Computed values

crystal	space group	system	lab value	method	remark	result
rhombohedral As4S15Sr9	R3m	-	-	DFT (r2SCAN)	-	ordinary refractive index 2.265; refractive index for polarisation parallel to the c-axis 2.238
ScZr2N2	Immm	(001) surface	-	DFT (r2SCAN)	-	WF 2.68 eV
Ba3CaB24	P4/mmm	-	-	DFT (r2SCAN)	-	electric field gradient (EFG) Vzz at calcium nuclei -0.06 ×10²¹ V/m²; η of the EFG at Ca 0.00; size of the Ca NMR quadrupolar coupling CQ 0.062 MHz; highest Ca NQR frequency 0.013 MHz
rhombohedral BiCu3La3Sb3	R3m	(0001) face	-	DFT (r2SCAN)	perhaps lowered by a distortion	γ_surf 0.51 J/m^2
GaAs (gallium monoarsenide)	-	Se on the As site complexed with Se on the As site (Se_{As}–Se_{As})	-	DFT (r2SCAN)	the host may rearrange around Se_As–Se_As(0); at or just beyond a band edge in HSE06	ε(+2/0) − Ev 1.12 eV
β-hafnium nitride bromide	R-3m	-	-	r2SCAN+rVV10 shifted to the HSE06 gap	-	long-wavelength limit of the optical refractive index n∞ 2.33; high-frequency dielectric constant ε∞ 5.43; optical constant n at 589 nm 2.41; zero-frequency electronic birefringence Δn(0) 0.033; birefringence at 589 nm 0.043; constringence 25
tetragonal IrNiZn2	P4/mmm	-	-	DFT (r2SCAN)	-	formation energy -0.26 eV/atom
YAgSe2	P-3m1	-	-	r2SCAN shifted to the HSE06 gap	-	refractive index for 589 nm light polarised normal to the c axis 3.17; refractive index for 589 nm light polarised parallel to the c-axis 3.16
monoclinic O4TiV	P21/c	(10-1) face, terminated by 2 O, with TiV beneath	-	r2SCAN+U	-	site-projected magnetic moment of the outermost V atoms 0.68 Bohr magnetons
pyrochlore yttrium dititanate	Fd-3m	-	-	DFT (r2SCAN)	-	number of electrons in occupied 4d states per Y atom 1.1; mean energy of the filled yttrium 4d states measured from the valence band edge -2.95 eV; number of electrons in occupied 3d states per Ti atom 1.9; mean energy of the filled titanium 3d states measured from the valence band edge -3.18 eV; number of electrons in occupied 2p states per O atom 4.9; mean energy of the filled oxygen 2p states measured from the valence band edge -2.24 eV
Pb4AtI7	Cm	-	-	r2SCAN+rVV10	-	atomic volume 42.7 Å3/atom
Cu3Sn	P63/mmc	-	Cu3Sn (Cmcm): volume 14.29 Å³/atom (293 K, diffraction)	DFT (r2SCAN)	-	atomic volume 14.0 Å3/atom